DFT results

When KHgScO3 (P-1) is calculated with HSE, the computed least direct gap is 3.87 eV.

When Cl1 N1 O4 Si3 (Cm, #8) is calculated with HSE, the computed least direct gap is 7.05 eV.

When C16 F9 Sb3 (P3, #143) is calculated with r²SCAN+rVV10, the computed least direct gap is 0.29 eV.

When Ba1 O12 Sr3 Ti4 (P4/mmm, #123) is calculated with HSE, the computed least direct gap is 3.56 eV. In experiments on Ba0.25Sr0.75TiO3 (alloy, Pm-3m), the band gap is 3.4 eV (film, UV-vis spectrophotometry).

When magnesium tin nitride (Pmc21, #26) is calculated with HSE, the computed least direct gap is 2.17 eV, the density is 5.15 g/cm³ and the energy above competing phases is -30 meV/atom. Experimentally, MgSnN2 (alloy, Fm-3m) has a band gap of 2.3 eV.

We ran r²SCAN on Gd1 Hg1 Rb1 S3 (Cmcm, #63) and found that its computed least direct gap is 2.34 eV.

We ran HSEsol on KZnSb (P63/mmc) and found that its computed least direct gap is 1.33 eV, its density is 4.09 g/cm³ and its energy above competing phases is -101 meV/atom.

We ran HSE on cubic Rb2GeF6 (Fm-3m) and found that its computed least direct gap is 8.77 eV.

We ran r²SCAN+rVV10 on Cs2ThF6 (Fm-3m) and found that its computed least direct gap is 7.47 eV.

We ran HSE on Ag2 Ba1 O2 (P-3m1, #164) and found that its computed least direct gap is 1.81 eV.

We ran HSE on thorium nitride iodide (P4/nmm, #129) and found that its computed least direct gap is 3.76 eV.

We ran HSE on Br2 Cu2 I1 Rb1 (Cmcm, #63) and found that its computed least direct gap is 3.53 eV.

We ran r²SCAN+rVV10 on Cd3 Mn1 Te4 (Pmn21, #31) and found that its computed least direct gap is 1.55 eV.

When F4 Mg1 Rb2 (Fd-3m, #227) is calculated with HSE, the computed least direct gap is 8.05 eV.

We ran r²SCAN on Cs1 Ni1 O2 (C2/c, #15) and found that its computed least direct gap is 0.82 eV.

When cobalt chromate (I-4, #82) is calculated with r²SCAN+U, the computed least direct gap is 1.98 eV.